Calculated properties

## LiCdBO3 (P-1)
DFT (PBE) results
calculated min. direct gap: 2.61 eV

## rubidium tantalum sulfide RbTaS3 (Pna2_1)
hybrid DFT (HSE06) results
calculated min. direct gap: 0.94 eV

## cesium tin bromide Cs3Sn2Br9 (P-3m1)
hybrid DFT (HSE06) results
calculated min. direct gap: 1.14 eV

## beryllium palladium sulfide Be2PdS3 (P-4m2)
HSEsol results
calculated min. direct gap: 2.10 eV
density: 3.96 g cm⁻³
E_compound − E_competing phases: 5 meV atom⁻¹

## Ag2Te (Pnma)
hybrid DFT (HSE06) results
calculated min. direct gap: 0.41 eV

## Cs2(ClO4)Br (I-42m)
hybrid DFT (HSE06) results
calculated min. direct gap: 5.31 eV

## cesium thallium fluoride CsTl4F5 (I-4)
hybrid DFT (HSE06) results
calculated min. direct gap: 4.34 eV
density: 6.95 g cm⁻³
E_compound − E_competing phases: 23 meV atom⁻¹

## antimony chloride oxide (SbOCl) (Pnma)
hybrid DFT (HSE06) results
calculated min. direct gap: 3.33 eV

## potassium fluoride KF3 (R-3m)
hybrid DFT (HSE06) results
calculated min. direct gap: 4.64 eV
density: 1.83 g cm⁻³
E_compound − E_competing phases: 80 meV atom⁻¹

## K2Sn(OH)6 (R-3)
DFT (PBE) results
calculated min. direct gap: 3.69 eV

## BPO4 (P1)
hybrid DFT (HSE06) results
calculated min. direct gap: 9.47 eV

## Li2MgSiTe4 (I-42m)
hybrid DFT (HSE06) results
calculated min. direct gap: 2.30 eV
calculated band gap with SOC: 2.02 eV

## cesium nickel selenide Cs2Ni3Se4 (Fmmm)
hybrid DFT (HSE06) results
calculated min. direct gap: 2.33 eV

## ZrSn3O8 (P2)
hybrid DFT (HSE06) results
calculated min. direct gap: 4.24 eV

## β-dizinc pyrophosphate
hybrid DFT (HSE06) results
calculated min. direct gap: 6.46 eV
density: 4.23 g cm⁻³
measured: Zn2P2O7 (α, C2/c): density 4.13 g/cm³ (single crystal, X-ray density, X-ray diffraction)

## thallium nickel manganese chloride Tl2NiMnCl6 (P4/mmm)
r2SCAN+U results
calculated min. direct gap: 2.73 eV

## wolframite-type scandium orthoniobate (P2/c)
hybrid DFT (HSE06) results
calculated min. direct gap: 5.17 eV
measured: band gap 4.8 eV (monoclinic wolframite-type, powder, UV-vis diffuse reflectance)

## Mg3MoN4 (Pmn21)
hybrid DFT (HSE06) results
calculated min. direct gap: 4.33 eV

## indium hafnium tantalum oxide In3Hf4Ta3O20 (P-1)
r2SCANh results
calculated min. direct gap: 5.28 eV
calculated band gap with SOC: 5.18 eV
E_compound − E_competing phases: 21 meV atom⁻¹

## francium cesium palladium bromide FrCsPdBr4 (Aea2)
r2SCAN+rVV10 results
calculated min. direct gap: 0.98 eV

## rubidium copper zirconium sulfide RbCuZrS3 (P2_1/m)
hybrid DFT (HSE06) results
calculated min. direct gap: 1.35 eV
measured: RbCuZrS3 (Cmcm): band gap 1.44 eV (diffuse reflectance)

## Zr3Po3Cl14 (P-1)
HSE06+D3 results
calculated min. direct gap: 1.92 eV
density: 4.07 g cm⁻³
E_compound − E_competing phases: 26 meV atom⁻¹

## CsHgIBr2 (Pmm2)
hybrid DFT (HSE06) results
calculated min. direct gap: 2.53 eV

## tribarium tungstate (Ba3WO6) (Fm-3m)
hybrid DFT (HSE06) results
calculated min. direct gap: 4.15 eV
density: 6.66 g cm⁻³

## NaLiBe2As2 (P4/nmm)
hybrid DFT (HSE06) results
calculated min. direct gap: 1.77 eV

## cesium copper zinc selenide CsCuZn2Se3 (P4_2/mmc)
hybrid DFT (HSE06) results
calculated min. direct gap: 1.38 eV

## strontium lead oxide Sr4PbO5 (I4/m)
hybrid DFT (HSE06) results
calculated min. direct gap: 3.52 eV

## Bi3O2Cl5 (P-1)
HSE06+D3 results
calculated min. direct gap: 4.28 eV
density: 6.02 g cm⁻³

## scandium tungstate (Sc2W3O12) (R3)
DFT (r2SCAN) results
calculated min. direct gap: 4.37 eV

## Ag3B6O10I (R3m)
hybrid DFT (HSE06) results
calculated min. direct gap: 4.24 eV

## potassium zinc phosphide KZnP (P-6m2)
hybrid DFT (HSE06) results
calculated min. direct gap: 1.75 eV

## K2B2S3O13 (P1)
hybrid DFT (HSE06) results
calculated min. direct gap: 7.88 eV